formula, space group, case, experiment, method, result
RbK2TlBr4, P2/m, -, -, DFT-HSE06, theoretical min. direct gap 4.713 eV
SnGe4Se3Te2, I4mm, +2% biaxial strain in the (110) plane, -, DFT (LDA), theoretical min. direct gap 0.505 eV
GeNH6F, R3m, -, -, DFT (LDA), theoretical min. direct gap 4.693 eV
AlB4N5, No. 82, +4.5% biaxial (001) strain at constant perpendicular cell length, -, DSH, theoretical min. direct gap 6.985 eV
C20H10N2, P-1, at 4.5 GPa, -, HSE06+D3(BJ), theoretical min. direct gap 1.177 eV; directionally averaged hole effective mass (harmonic mean) 1.941 m0
LaWN3, No. 11, lattice fixed to that of YWN3, unstrained LaWN3 (R3c): smallest direct gap = 2.2 eV (powder), DFT-HSE06, theoretical min. direct gap 2.147 eV
Na4HCl2Br, P2/m, -, -, vdW-DF-cx, theoretical min. direct gap 4.032 eV
alpha-KrF2, I4/mmm, at 4 GPa, -, rVV10, theoretical min. direct gap 2.629 eV
K2Li2HfS4, No. 12, +1.12% [010]/[001] shear strain, -, DFT-r2SCAN, theoretical min. direct gap 1.847 eV
PbSb2O6, P-31m, -0.75% uniaxial strain along [1-100], -, DFT-PBEsol, theoretical min. direct gap 2.341 eV
Be3Cd2Zn2Se7, No. 160, -, -, HLE16, theoretical min. direct gap 2.241 eV
wurtzite CdSe, No. 186, under uniaxial strain of -1.2% in the [1-100] direction, "unstrained CdSe (P63mc): band gap = 1.7 eV (300 K), hole mass = 0.6 m_e (density-of-states)", DFT-HSE06, theoretical min. direct gap 1.502 eV; directionally averaged hole effective mass (harmonic mean) 0.323 m0; strain energy 0.609 meV/atom; tension-positive uniaxial stress -0.538 GPa